DFT results

SrPdAs (P63/mmc) by DFT (r2SCAN) → energy of formation -1.1 eV/atom
Zn4SeSTe2 (P3m1), 1/1 superlattice by DFT (PBE) → density 5.113 g/cm³, mean distance to the nearest neighbour 2.486 Å, lattice constant a 4.154 Å, lattice constant c 13.64 Å, mean distance from Se to its 4 nearest neighbours 2.511 Å, mean distance from S to its 4 nearest neighbours 2.453 Å
Cs2AuScI6 (P4/mmm) by rev-vdW-DF2 → density 5.20 g/cm³
L12 La3In (Pm-3m), (111) surface by DFT (r2SCAN) → work function 3.1 eV
Zr2ReOs (Fm-3m) by DFT (r2SCAN) → density 13.15 g/cm³, cohesive energy 7.20 eV/atom, states at Fermi level 0.75 per eV per atom
Bi2CdSe4 (C2/m) by r²SCAN with spin-orbit coupling → band gap with spin-orbit coupling in r2SCAN 0.91 eV
UMoO6 (P21/m) by r²SCAN+rVV10 → density 6.99 g/cm³, energy above competing phases 79 meV/atom, cohesive energy 6.24 eV/atom
InZnSb (P4/nmm), at the lattice parameters of NaZnSb by DFT (PBEsol) → mean distance to the nearest neighbour 2.883 Å, mean distance from the In site to its 9 nearest neighbours 3.302 Å
Zr5Sn3B (P63/mcm) by a learned potential, quasi-harmonic to first order, on a structure that the potential relaxed and DFT didn't → mean linear thermal expansion at 300 K by a learned potential 8.2 10⁻⁶/K, mean linear thermal expansion from 300 to 1000 K by a learned potential 8.6 10⁻⁶/K, mean Grüneisen parameter at 300 K by a learned potential 1.57, thermal pressure coefficient at 300 K by a learned potential 2.99 MPa/K, thermal expansion along a at 300 K by a learned potential 6.9 10⁻⁶/K, thermal expansion along b at 300 K by a learned potential 6.9 10⁻⁶/K
BeMn2O4 (I41/amd) by r²SCAN+U → energy of formation -2.2 eV/atom
ScOAt (Pmmn) by r²SCAN, of the electrons alone → birefringence 0.452, refractive index 2.278
zinc-blende ZnS (F-43m), -1% strain applied along the [111] axis by PET-MAD-S 1.6 (machine-learned potential) → energy relative to the unstrained cell 0.740 meV/atom, uniaxial stress, positive in tension -1.191 GPa
Al2N (I41/amd) by PET-OMat-S (machine-learned potential) → volume 11 Å³/atom
Hg3TeI4 (P1) by DFT (r2SCAN) → net moment 0.0 μB/atom
wurtzite SiGe (P63mc), +3.6% biaxial strain in the (0001) plane by rSCAN (remark: doubtful: the gap is so narrow that the bands may be crossed or inverted) → computed band gap 0.1 eV; vs experiment: Si0.5Ge0.5 (alloy, amorphous): optical gap 1.43 eV (film, hydrogenated a-Si,Ge:H, about 50 at.% Ge, magnetron sputtered, Tauc plot)
NaVF3 (Pnma) by DFT (PBE) → volume 13 Å³/atom
Na2GeVO5 (P4/nmm) by r²SCAN+U → density 3.70 g/cm³, energy above competing phases -1 meV/atom
AlCr2VO6 (R3) by r²SCAN+U → volume 10 Å³/atom
B2 MgAg (Pm-3m) by DFT (r2SCAN) → density 6.09 g/cm³, energy above competing phases -29 meV/atom, cohesive energy 2.50 eV/atom, states at Fermi level 0.27 per eV per atom; vs experiment: density 6.07 g/cm³ (beta', single crystal, 200 K)
cubic CsLiMoO4 by hybrid DFT (HSE06) → computed least direct gap 6.17 eV; vs experiment: optical gap 4.2 eV (single crystal, optical absorption edge)
epsilon-GaSe, carriers: electrons by a thermal average over PBEsol's bands (fitted to HSE06's) → electrons' conductivity mass on HSE06's bands 0.233 mₑ
Ag3AsS3 (R3c) by DFT (r2SCAN) → density-of-states mass of the electrons 1.11 mₑ, electron mass in the lightest direction 0.49 mₑ, electron mass in the heaviest direction 0.60 mₑ, electrons' distance to the next band at their edge 0.61 eV, density-of-states mass of the holes 0.60 mₑ, hole mass in the lightest direction 0.46 mₑ
Zr2Mo3Al (P63/mmc) by DFT (r2SCAN) → net moment 0.0 μB/atom
Cs2Co2O5 (Cmc21) by r²SCAN+U → energy above competing phases 76 meV/atom